Simulation summary

When half-Heusler LiAlSi is calculated with HSE, the volume per atom is 17.2 Å3/atom. Experimentally, LiAlSi (F-43m) has a volume of 17.38 Å³/atom (diffraction).

When tetragonal TiTa2Ru3 (P4/mmm) is calculated with GGA-PBEsol, the volume per atom is 15.0 Å3/atom.